First-principles data

r²SCAN+U predicts that sarcopside-type Ni3(PO4)2 has a modulus of rigidity (G) of 63 GPa and an E of 160 GPa.
r²SCAN with HSE06 band edges gives interstitial Ca (Ca(i)) in Ca2TiO4 [Pnma] (remark: further charges may be stable) a charge-state transition level (2+/+) referenced to the VBM of 4.51 eV, a charge-state transition level (2+/+) under the CBM of 1.32 eV, a charge-state transition level (+/0) referenced to the VBM of 5.25 eV and a charge-state transition level (+/0) under the CBM of 0.58 eV.
r²SCAN + SOC gives holes in the valence band of BaLaCuO3 [Cmcm] a peak τ-scaled power factor σS²/τ at 300 K of 17 ×10¹⁰ W/(m K² s), a peak τ-scaled power factor σS²/τ at 600 K of 22 ×10¹⁰ W/(m K² s) and a peak τ-scaled power factor σS²/τ at 900 K of 22 ×10¹⁰ W/(m K² s).
r2SCAN gives Ni3Pd2(0001) [R-3m] (Pd termination above Ni) a displacement of surface palladium atoms away from the middle of the slab of -0.02 Å.
HSE06 predicts that ScAs [P63/mmc] has a calculated E_gap of 0.0 eV. Experimentally, ScAs (Fm-3m) has a band gap of 0 eV (metallic, no gap).
r2SCAN gives Cu2MgO4 [I41/a] (at 300 K) a median phonon mean free path for heat conduction of 25 nm, a median velocity of the phonons responsible for heat conduction of 3.5 km s⁻¹ and a median phonon scattering time for heat-carrying modes of 6.0 ps.
r2SCAN predicts that RbY3F10 [Fm-3m] (at 600 K) has a phonon frequency below which 50% of the heat is carried for a grain size of 100 nm of 56 cm⁻¹ and a phonon frequency below which 90% of the heat is carried for a grain size of 100 nm of 208 cm⁻¹.
r2SCAN predicts that Ag2Au3Al [Cmmm] has a silver 4d occupation number per atom of 9.9, a centre of gravity of the occupied Ag 4d states with respect to the Fermi energy of -4.69 eV, a gold 5d occupation number per atom of 9.7, a centre of gravity of the occupied Au 5d states with respect to the Fermi energy of -4.95 eV, an aluminum 3p occupation number per atom of 2.5 and a centre of gravity of the occupied Al 3p states with respect to the Fermi energy of -4.64 eV.
r2SCAN gives Ti2NbAl2 [Imm2] a heat of formation of -0.3 eV atom⁻¹.
r2SCAN predicts that CrIr [Cmmm] has a ⟨q_Bader⟩(Cr) of 0.98 e and a ⟨q_Bader⟩(Ir) of -0.98 e.
r2SCAN gives Ni9AlAs2 [P4/mmm] a CIE L* of 86, a color coordinate a* of -1, a CIE b* of 10 and a metric chroma C*ab of 10.
r2SCAN gives Ba3Rh4In2 [C2/m] an indium 5p occupation number per atom of 2.2 and a centre of gravity of the occupied In 5p states with respect to the Fermi energy of -2.43 eV.
r²SCAN+rVV10 predicts that Ta4Pd3Te16 [C2/m] has a stiffness coefficient c44 of 19.3 GPa, a stiffness coefficient c55 of 25.0 GPa, a stiffness coefficient c66 of 31.6 GPa, a stiffness coefficient c15 of -19.6 GPa, a stiffness coefficient c25 of -9.4 GPa and a stiffness coefficient c35 of -10.5 GPa.
r²SCAN+rVV10 predicts that HoTl(100)/FeS2(100) has a shortest interatomic distance across the interface of 2.53 Å and a dipole-induced potential shift at the interface of -1.29 eV.
r²SCAN+rVV10 shifted to the HSE06 gap gives K2Pu2HfSe6 [C2/m] a calculated energy difference ΔE (absorption onset minus band gap) of 0.09 eV, a threshold energy for direct absorption of 10 per micrometer of 2.89 eV, a direct absorption coefficient at 589 nm of 0.00 per μm and an ideal solar cell efficiency η (thickness L = 0.5 μm, direct absorption) of 15.7 %.
r2SCAN predicts that Ca2Zn3Al [Fmmm] has a volume per atom of 22 Å³/atom.